First-principles data

barium orthoborate in R-3c / r2SCAN / V/N: 16 Å^3/atom
Au5Al2Bi in Immm / r2SCAN / V/N: 20 Å^3/atom
Cs2CdClI3 in Immm / rSCAN / V/N: 44 Å^3/atom
C16H10HgN4S4 in C2, (001)-plane biaxial strain: -1.6% / rVV10 / V/N: 12 Å^3/atom; vs measured: unstrained C16H10HgN4S4 (C2): volume 12.51 Å³/atom (105 K, diffraction)
mixed-valence perovskite CsAuBr3, (001)-plane biaxial strain: -0.8% / revTPSS / V/N: 35 Å^3/atom
CuTiTaO5 in P2_1/c / r2SCAN / V/N: 14 Å^3/atom
C14H19NO3 in P21 / r2SCAN+rVV10 / V/N: 9 Å^3/atom
MgBe3Se4 in P-43m, (001)-plane biaxial strain: -1.5% / r2SCAN / V/N: 19 Å^3/atom
Mg3VCo4 in R-3m / r2SCAN / V/N: 13 Å^3/atom
FePt3Zn2 in P4/mmm / r2SCAN / V/N: 14 Å^3/atom
Hf3Mn2In in Cmmm / r2SCAN+rVV10 (remark: doubtful: a missing or small moment may come from starting with too little spin, or none) / V/N: 17 Å^3/atom
YSc4GaN6 in Pmmm / vdW-DF3-opt2 / V/N: 12 Å^3/atom
Mn3AuN in P-4m2, (110)-plane biaxial strain: -3% / MACE-MPA-0 (machine-learned potential) (remark: doubtful) / V/N: 12 Å^3/atom
hafnium germanate in Cmmm, 10 GPa / SevenNet-0 (machine-learned potential) / V/N: 11 Å^3/atom; vs measured: HfGeO4 (I41/a) at ambient pressure: volume 10.34 Å³/atom (diffraction)
antiperovskite Co3InN / PBEsol / V/N: 11 Å^3/atom
VCoRh in Cm / r2SCAN / V/N: 13 Å^3/atom